DFT results

1. Hf2Ag3 in P4/nmm, tetragonal: r2SCAN magnetic moment 0.00 μB per atom
2. CO2 in C222_1, orthorhombic: PET-OMAD-S (machine-learned potential) volume 7.9 Å³ per atom; vs lab value: CO2 (Pa-3): volume 14.82 Å³/atom (150 K, diffraction)
3. BaSr2Y6O12 in P-6, (10-10) surface, ending in 2 O over BaY2, from the bulk band edges: r2SCAN surface ionization energy 6.21 eV
4. SrCo2(PO4)2 in P-1, triclinic: r2SCAN+U energy above hull 0.0 meV/atom, density 3.71 g/cm³